[r2SCAN] Sc4SeS2 [R-3m]: shear modulus μ = 47.3 GPa, Young's modulus of elasticity = 120 GPa, Poisson's ratio σ = 0.27, mass per unit volume = 3.87 g/cm³, bulk modulus (K) = 86.3 GPa, A_U = 1.2
[r2SCAN] Mn5Co [Cmmm]: shear modulus μ = 62.8 GPa, Young's modulus of elasticity = 154 GPa, Poisson's ratio σ = 0.23, mass per unit volume = 6.80 g/cm³, bulk modulus (K) = 94.0 GPa, A_U = 2.4
[r2SCAN] CaRh3B2 [P6/mmm]: shear modulus μ = 112 GPa, Young's modulus of elasticity = 284 GPa, Poisson's ratio σ = 0.27, mass per unit volume = 7.88 g/cm³, bulk modulus (K) = 206 GPa, A_U = 0.13
[r2SCAN] Pd4Au5 [I4/mmm]: shear modulus μ = 41 GPa, Young's modulus of elasticity = 113 GPa
[r2SCAN] WPdB [Cmcm]: shear modulus μ = 109 GPa, Young's modulus of elasticity = 288 GPa, Poisson's ratio σ = 0.32, mass per unit volume = 14.1 g/cm³, bulk modulus (K) = 273 GPa, A_U = 2.1
[r2SCAN] Cr3C2 [R-3c]: shear modulus μ = 119 GPa, Young's modulus of elasticity = 296 GPa, Poisson's ratio σ = 0.25, mass per unit volume = 6.11 g/cm³, bulk modulus (K) = 195 GPa, A_U = 0.09; vs measured: Cr3C2 (D5_10 type, Pnma): density 6.7 g/cm³ (X-ray); Cr3C2 (Pnma): shear modulus 182 GPa (polycrystal, ultrasonic interferometry), Poisson's ratio 0.28, bulk modulus 319 GPa (polycrystal, ultrasonic interferometry); Cr3C2 (orthorhombic, Pnma): Young's modulus 400 GPa (approximate value)
[r2SCAN] hafnium carbodiimide (Hf(CN2)2) [Pbcn]: shear modulus μ = 20.0 GPa, Young's modulus of elasticity = 53.7 GPa, Poisson's ratio σ = 0.34, mass per unit volume = 3.80 g/cm³, bulk modulus (K) = 16.2 GPa, A_U = 15
[r²SCAN+rVV10] Na3WSb3Te2O18 [P321]: shear modulus μ = 60 GPa, Young's modulus of elasticity = 153 GPa